Simulation summary

Q: What does r2SCAN+D3 give for FeGe(OH)6 [P1] (remark: D3 may have made this false)?
A: The bulk modulus is 89 GPa.
When FeGe(OH)6 (tetragonal stottite, P42/n) is measured, the bulk modulus is 78.4 GPa (single crystal, 300 K, high-pressure single-crystal X-ray diffraction).

Q: What does DFT (r2SCAN) give for Cu2Pt3Y [#191]?
A: The colour CIELAB (L*) is 82, the colour CIELAB (a*) is 2, the colour CIELAB (b*) is -3 and the colour CIELAB (C*) is 4.

Q: What does DFT (r2SCAN) give for Y2ZnRhO6 [P21/c]?
A: The mean on site force constant (Y) is 189 N/m, the mean on site force constant (Zn) is 146 N/m, the mean on site force constant (Rh) is 544 N/m and the mean on site force constant (O) is 178 N/m.

Q: What does hybrid DFT (HSE06) give for the (100) surface of CdSiN2 [Pna21] (ending in N over CdSi, from the bulk band edges)?
A: The surface ionization energy is 5.97 eV.

Task: estimate the r2SCAN+rVV10 with HSE06 band edges result for Si on Al's site in GaAl4Sb5 [Imm2] (site 4d at 0 0.4 0.0, in the growth that favours it most) (remark: further charges may be stable).
Answer: formation energy with Fermi level at valence band top (charge +1) 0.08 eV, formation energy with Fermi level at valence band top (charge 0) 1.47 eV and formation energy with Fermi level at valence band top (charge -1) 2.85 eV

Task: estimate the r2SCAN+U result for CeO10U4 [#139].
Answer: site moments (Ce) 0.54 μB

Task: estimate the r2SCAN+rVV10 with HSE06 band edges result for tellurium-site fluorine (FTe) in defect chalcopyrite Al2Te4Zn (in the growth regime where the defect forms most readily).
Answer: formation energy with Fermi level at valence band top (charge +1) 0.80 eV, formation energy with Fermi level at valence band top (charge 0) 2.57 eV and formation energy with Fermi level at valence band top (charge -1) 3.52 eV

Q: What does DFT (r2SCAN) give for In2LaNi [#63]?
A: The electrons per atom (filled shells, In 5s) is 1.1, the band centre from the Fermi level (filled shells, In 5s) is -5.75 eV, the electrons per atom (filled shells, In 5p) is 2.1 and the band centre from the Fermi level (filled shells, In 5p) is -2.53 eV.

Q: What does r2SCAN with HSE06 band edges give for antimony-site carbon (CSb) in Hf2Pt4Sb4Zr [#121] (4e site (0, 0, 0.27))?
A: The zero phonon line (electron capture at charge 0) is 0.81 eV, the relaxation energy (electron capture at charge 0) is 0.28 eV, the mean phonon energy (electron capture at charge 0) is 12 meV, the lower bound on the Huang Rhys factor (electron capture at charge 0) is 23.5, the classical barrier to nonradiative capture (electron capture at charge 0) is 0.24 eV and the emission peak if radiative (electron capture at charge 0) is 0.52 eV.

Q: What does DFT (r2SCAN) give for CaCu3Mg2 [#194]?
A: The reflectance (450 nm) is 63 %, the reflectance (550 nm) is 69 %, the reflectance (633 nm) is 80 % and the reflectance (650 nm) is 80 %.

Task: estimate the DFT (r2SCAN) result for Al [#166].
Answer: permittivity at 633 nm (ε1) -63 and permittivity at 633 nm (ε2) 20

Q: What does r2SCAN with HSE06 band edges give for S on Se's site in Cu2B2SeS3 [C2] (in the growth that favours it most) (remark: Its formation energy is below zero at every Fermi level, so either the crystal takes up this defect in bulk, or a competing phase that would limit it isn't listed)?
A: The formation energy with Fermi level in mid gap is -0.11 eV.

Task: estimate the r2SCAN+rVV10 shifted to the HSE06 gap result for BrCl2GeIIn2 [#107].
Answer: refractive index at long wavelengths 2.57, electronic permittivity 6.60, refractive index at 589 nm 2.99, birefringence at long wavelengths 0.128, birefringence at 589 nm 0.018 and onset of direct absorption at 1 per μm 1.93 eV

Task: estimate the DFT (r2SCAN) result for MgCd2SnO4 [Imm2] (at 20 GPa).
Answer: lattice constant a 5.489 Å, lattice constant b 5.611 Å, lattice constant c 6.227 Å, density 7.478 g/cm³, mean distance to the nearest neighbour 2.063 Å and shortest distance from Mg to its first shell of neighbours 1.981 Å

Task: estimate the DFT (r2SCAN) result for Ag2Ba2O2Se2Zn [#139].
Answer: electrons per atom (filled shells, Ag 4d) 9.9, band centre from the valence band top (filled shells, Ag 4d) -3.73 eV, electrons per atom (filled shells, Ba 5p) 5.9, band centre from the valence band top (filled shells, Ba 5p) -11.84 eV, electrons per atom (filled shells, Zn 3d) 9.9 and band centre from the valence band top (filled shells, Zn 3d) -6.11 eV

Q: What does DFT (r2SCAN) give for SrCu2As2 [I4/mmm] (remark: In frozen waves, with the same functional and other k-points, the mode nearest to the one at 26i cm⁻¹ lies at 42i, so that frequency is doubtful)?
A: The percent change of axes for 1 percent of volume (a) is 0.21 and the percent change of axes for 1 percent of volume (c) is 0.58.

Q: What does r2SCAN+D3(BJ) give for a neutral Hf vacancy in HfSn2S6 [P-3m1] (36-atom cell)?
A: The mean outward shift of the defect site's first shell of neighbours is -0.017 Å and the largest shift of a host atom is 0.078 Å.

Q: What does r2SCAN+rVV10 give for Na2RaS4Sn [#121]?
A: The energy above hull is 0.0 meV/atom, the cohesive energy is 3.85 eV/atom, the density is 3.99 g/cm³ and the formation energy with spin-orbit coupling is -1.384 eV/atom.

Q: What does r2SCAN with spin–orbit coupling give for AuCl6I [#2]?
A: The valence spin splitting is 0.00 meV, the valence spin splitting coefficient α is 0.00 eV Å, the conduction spin splitting is 0.00 meV and the conduction spin splitting coefficient α is 0.00 eV Å.

Task: estimate the PBE0 result for the yttrium–yttrium complex (YZr–YZr) in monoclinic O2Zr [#14] (remark: the host may rearrange around Y_Zr–Y_Zr(+1)).
Answer: transition level above valence band (+1/0) 0.78 eV

Task: estimate the DFT (r2SCAN) result for CuHfPdSi2 [#119] (remark: without LO-TO splitting).
Answer: top optical phonon 545 cm⁻¹

Task: estimate the DFT (r2SCAN) result for RbAlSiO4 [Pna21].
Answer: mean Bader charge (Rb) 0.89 e, mean Bader charge (Al) 2.58 e, mean Bader charge (Si) 3.34 e and mean Bader charge (O) -1.70 e

Q: What does hybrid DFT (HSE06) give for BaN3Ta [#63]?
A: The energy of formation is -0.79 eV per atom.

Task: estimate the DFT (r2SCAN) result for ScC [Pnma].
Answer: colour CIELAB (L*) 60, colour CIELAB (a*) 0.00, colour CIELAB (b*) 1 and colour CIELAB (C*) 1